Compound, Symmetry, experimental value, Functional, Local spin moment on Ni [μB]
Ni2Mo3O8 (nickel molybdenum oxide), No. 186, "ordered moment 1.47 μB (hexagonal, polar honeycomb M2Mo3O8 type, single crystal, for Ni, 2 K, single-crystal neutron diffraction)", AM05, 1.34